First-principles data

We ran r2SCAN+U shifted to the HSE06 gap on monoclinic FeLi4O6Te (C2) and found that its refractive index at 589 nm normal to the ab plane is 1.86, its index of refraction along b at a wavelength of 589 nm is 1.89 and its index of refraction for a-polarized light (589 nm) is 1.92. When Sc3Hf4 (P63/m) is calculated with r2SCAN, the principal component of the electric field gradient at the scandium site is 2.82 ×10²¹ V/m², the EFG asymmetry parameter η at the Sc site is 0.22, the absolute value of eQV_zz/h at the scandium nucleus is 15.0 MHz and the highest Sc NQR frequency is 3.20 MHz. We ran r2SCAN with HSE06 band edges on an aluminum-on-arsenic antisite in zinc-blende aluminum arsenide and found that its trap level E_t − E_v (-/2-) is 1.83 eV and its trap depth E_c − E_t (-/2-) is 0.27 eV. When a beryllium-on-zinc antisite in orthorhombic BeTe2Zn (Pmn21) (in the growth environment that most promotes this defect) is calculated with r2SCAN+rVV10 with HSE06 band edges, the midgap formation energy is 0.03 eV. We ran PET-OMat-S+D3(BJ) (machine-learned potential) on tetragonal Cu2MgSiTe4 (I-42m) and found that its second-order elastic constant C44 is 27.30 GPa, its Hill-averaged Poisson ratio is 0.347, its v_L (polycrystal) is 3.855 km s⁻¹, its v_t (polycrystal) is 1.868 km s⁻¹ and its Debye temperature derived from elastic moduli is 208.2 K. When O'3-NaNiO2 (C2/m) is calculated with HSE06, the maximum magnitude of the atomic-sphere moment μ(Ni) is 0.91 Bohr magnetons and the maximum magnitude of the atomic-sphere moment μ(O) is 0.13 Bohr magnetons. Measurements on it find an ordered moment of 1 μB (monoclinic Jahn-Teller distorted layered structure, powder, for Ni, neutron diffraction). When monoclinic BaLa5S6 (C2/m) is calculated with r2SCAN+rVV10, the elastic shear modulus is 41.3 GPa, the Young's modulus is 106 GPa, the Poisson ratio is 0.28, the mass density is 5.42 g/cm3, the bulk modulus of elasticity is 79.6 GPa and the Ranganathan–Ostoja-Starzewski anisotropy index is 2.1. When cubic perovskite cesium cadmium chloride is calculated with LDA, the lowest zone-centre optic mode frequency (negative when imaginary) is 48.69 cm-1.